First-principles data

C5H6AgNO3 (#14) was studied in r2SCAN+rVV10, where its electron effective mass along an axis tilted 10 degrees from [10−1] equals 2.3 m0, its effective electron mass at 29° to the a* axis equals 4.8 m0 and its me* along b equals 5.6 m0.
MgNiAs (#62) was studied in r2SCAN meta-GGA, where its imaginary dielectric function ε2 (interband only) at 3 eV equals 13 and its imaginary dielectric function ε2 (interband only) at 5 eV equals 7.1.
CuTa2F12 (#2) was studied in r2SCAN+rVV10 and HSE06, where its maximum polar-mode LO frequency ωLO equals 746 1/cm.
MnP-type ZrTe (Pnma) was studied in r2SCAN meta-GGA, where its length of lattice vector a equals 7.426 Å, its unit cell dimension b equals 3.816 Å, its unit cell dimension c equals 6.997 Å, its volumetric mass density equals 7.332 g cm⁻³, its nearest-neighbor distance averaged over all atoms equals 2.883 Å and its average distance from Te to its 6 nearest neighbors equals 2.978 Å. Experiment gives it a = 7.391, b = 3.772, c = 6.943 Å (293 K, diffraction, on the paper's own axes).
Na2Al2PoTe3 (#42) was studied in HSE06 hybrid DFT, where its calculated energy gap equals 1.89 eV.
Within r2SCAN meta-GGA, Ta6Mo5Pd (#71) is found to have a reflectivity at 450 nm of 55 %, a reflectivity at 550 nm of 60 %, a reflectivity at 633 nm of 62 % and a reflectivity at 650 nm of 62 %.
Within HSE06 hybrid DFT, the (110) surface of TiTa2Nb2 (C2/m) (4.3 Å film) is found to have a workfunction of 4.03 eV.
C12H20N2OSi (#4) was studied in r2SCAN+rVV10 shifted to the HSE06 gap, where its direct optical absorption onset E_onset at 1 μm⁻¹ equals 4.76 eV, its calculated blueshift of the absorption onset from the bandgap equals 0.08 eV, its direct optical absorption onset E_onset at 10 μm⁻¹ equals 6.48 eV, its α_dir(589 nm) equals 0.00 per μm and its ideal solar cell efficiency for a 0.5 μm thick absorber with direct absorption only equals 0.0 %.
Within r2SCAN and r2SCAN+rVV10, GeNF (#36) (remark: signs depend on the cell's orientation) is found to have a r13^ion of 1.25 pm/V, a r51^ion of 1.13 pm/V, a r33^ion of 0.76 pm/V, a r23^ion of 0.99 pm/V and a r42^ion of 0.02 pm/V.
Within r2SCAN+rVV10, K2MgThTe4 (#10) is found to have an energy above hull (E_hull) of 31 meV/atom, a crystal binding energy relative to isolated atoms of 3.83 eV per atom, a volumetric mass density of 4.99 g cm⁻³ and a formation energy E_f calculated with spin–orbit coupling (SOC) of -1.325 eV per atom.
P-3m1 PtTe2(0001) on P21/c HfO2(10-1) was studied in r2SCAN+rVV10, where its d_min (film–substrate) equals 2.78 Å and its dipole potential step across the interface equals -0.31 eV.
Pt8As (#139) was studied in r2SCAN meta-GGA, where its imaginary dielectric function ε2 (interband only) at 0.5 eV equals 94, its imaginary dielectric function ε2 (interband only) at 0.75 eV equals 81, its imaginary dielectric function ε2 (interband only) at 1 eV equals 74, its imaginary dielectric function ε2 (interband only) at 1.25 eV equals 58, its imaginary dielectric function ε2 (interband only) at 1.5 eV equals 53 and its imaginary dielectric function ε2 (interband only) at 2 eV equals 35.
Within DFT-LDA, Ti8SiC3 (#166) (remark: doubtful: it includes the strain energy of another functional's geometry) is found to have an E_form of -0.47 eV per atom.
Within r2SCAN meta-GGA, KLaRu2O6 (#12) is found to have a me* of 1.62 m0.
Within DFT-LDA, InSbS3 (#12) ((100) in-plane biaxial strain of +1%) is found to have a mean atomic volume of 23.5 Å³ per atom.
Within r2SCAN+rVV10, BaSrPtZn (#160) is found to have a free-carrier plasma energy without interband screening of 2.69 eV, a plasmonic quality factor −ε1/ε2 at 633 nm of 0.75, an absorptance averaged over the solar spectrum in the opaque limit of 42 %, a visible transmittance T_vis at a film thickness of 10 nm of 49 % and a width of the energy range where the principal components of Re ε differ in sign of 0.00 eV.
Within r2SCAN meta-GGA, Pr2WC2 (#136) (remark: metallic, and in good metals electrons carry most of the heat) is found to have a Pugh's ratio B/G of 1.89, a speed of longitudinal sound waves of 5.01 km s⁻¹, a S-wave velocity VS of 2.79 km s⁻¹, a mean acoustic wave velocity of 3.11 km s⁻¹, a θD of 353 K and a theoretical minimum κL of 0.86 W/m-K.
La4MgPd (#216) was studied in r2SCAN meta-GGA (remark: metallic, and in good metals electrons carry most of the heat), where its Pugh's ratio B/G equals 2.34, its speed of longitudinal sound waves equals 3.26 km s⁻¹, its S-wave velocity VS equals 1.70 km s⁻¹, its mean acoustic wave velocity equals 1.90 km s⁻¹, its θD equals 178 K and its theoretical minimum κL equals 0.37 W/m-K.
Within r2SCAN+rVV10, PtSbTe4 (P2/m) is found to have a total DOS at the Fermi energy calculated with SOC of 0.38 per eV per atom.
Within r2SCAN meta-GGA, a Cu-on-Rh substitution in SrRhNiGa2 (#119) (1 of 5 replaced) is found to have a length of lattice vector a of 4.111 Å, a unit cell dimension c of 10.98 Å, a mean dopant–neighbour distance over the 4 closest atoms of 2.410 Å and a relative change in volume per atom of -0.477 %.
Fe3Te4 (#148) was studied in r2SCAN meta-GGA, where its resistivity–mean free path product along the worst axis equals 37.9 ×10⁻¹⁶ Ω m² and its spin polarization P of the electric current equals 75 %.
Within r2SCAN meta-GGA, Bi4MgO8 (#2) (remark: has imaginary modes) is found to have a phonon ω_min (imaginary modes negative) of -28 1/cm, a highest lattice vibrational frequency of 599 1/cm and a frequency of the uppermost LO branch as q → 0 of 599 1/cm.
Within r2SCAN meta-GGA, Ni9SnSb2 (#123) is found to have a plasma energy ħω_p of 3.29 eV, an RMS Fermi velocity of 2.88 ×10⁵ m/s, a ρ·λ of 14.5 ×10⁻¹⁶ Ω m², a minimum plasma frequency of 2.86 eV, a maximum plasma frequency of 3.49 eV and a ρ0λ along the best axis of 12.6 ×10⁻¹⁶ Ω m².
Within r2SCAN shifted to the HSE06 gap + SOC, Bi2In4S9 (#11) is found to have a calculated blueshift of the absorption onset from the bandgap of 0.09 eV, a direct optical absorption onset E_onset at 10 μm⁻¹ of 2.63 eV, an α_dir(589 nm) of 0.00 per μm and an ideal solar cell efficiency for a 0.5 μm thick absorber with direct absorption only of 15.9 %.